Simulation summary

DFT-PBEsol predicts that Ti3CN2 in Immm, no. 71 has a lowest optical phonon at the zone centre (negative if imaginary) of 252.4 cm⁻¹, an electron-phonon coupling constant λ of 0.514 and an electrons' mean free path at 300 K of 6.147 nm. r2SCAN+rVV10 predicts that LiTcO4·3H2O in P63mc, no. 186 has a formation energy of -1.37 eV/atom. DFT-r2SCAN predicts that Ti2Nb3Al4 in C2/m, no. 12 has a mean Bader charge (Ti) of 0.96 e, a mean Bader charge (Nb) of -0.31 e and a mean Bader charge (Al) of -0.25 e. DFT-HSE06 predicts that Sb_Te in Ba2Ge2Te5 in Pna21, no. 33 (site at 0.06 0.68 0.95, multiplicity 4, Wyckoff letter a) has a transition level above valence band (0/-1) of 0.51 eV and a transition level below conduction band (0/-1) of 0.83 eV. Experiment gives ZnC6H2O4N2·2H2O (P-1) a volume of 9.71 Å³/atom (293 K, diffraction). r2SCAN+rVV10 gives ZnC6H2O4N2·2H2O in P-1, no. 2 a volume of 9.1 Å³/atom. DFT-r2SCAN predicts that Ga3AlAsSb3 in Pmm2, no. 25 (biaxially strained by -1.2% in the (100) plane) has an energy relative to the unstrained cell of 3.173 meV/atom and a mean in-plane stress, positive in tension of -1.572 GPa. DFT-r2SCAN predicts that Pt5Ag6 in C2/m has an absorption of a small sphere in water (400 to 700 nm) of 18 μm²/μm³ and an absorption of a small sphere in water (700 to 1350 nm) of 4.5 μm²/μm³. DFT-r2SCAN gives AgAu3InGa in P21/m, no. 11 a nearest neighbours (Au–Ga) of 2.62 Å, a nearest neighbours (Au–In) of 2.82 Å and a nearest neighbours (Ag–Ga) of 2.83 Å. DFT-r2SCAN predicts that NiZr2S4 in Cm (at 600 K) has a median free path (heat carriers) of 47 nm, a median speed (heat carriers) of 3.0 km/s and a median lifetime (heat carriers) of 14 ps. r2SCAN+rVV10 with HSE06 band edges gives Cl on Se's site in GeAsSe in Pnna a zero phonon line (hole capture at charge 0) of 1.43 eV, a relaxation energy (hole capture at charge 0) of 0.55 eV, a mean phonon energy (hole capture at charge 0) of 16 meV, a lower bound on the Huang Rhys factor (hole capture at charge 0) of 35.2, a classical barrier to nonradiative capture (hole capture at charge 0) of 0.35 eV and an emission peak if radiative (hole capture at charge 0) of 0.88 eV. DFT-r2SCAN predicts that ScHfNi4Ga2 in P-6m2, no. 187 (remark: metallic, and in good metals electrons carry most of the heat) has a bulk over shear modulus of 2.42, a longitudinal sound speed of 5.17 km/s, a transverse sound speed of 2.67 km/s, a mean sound speed of 2.99 km/s, a Debye temperature of 368 K and a minimum lattice thermal conductivity of 1.0 W/(m K). DFT-r2SCAN predicts that ZrIn5 in Cm, no. 8 has a states at the Fermi level per eV per atom of its element (Zr 4d) of 0.98, a states at the Fermi level per eV per atom of its element (In 5s) of 0.098 and a states at the Fermi level per eV per atom of its element (In 5p) of 0.26.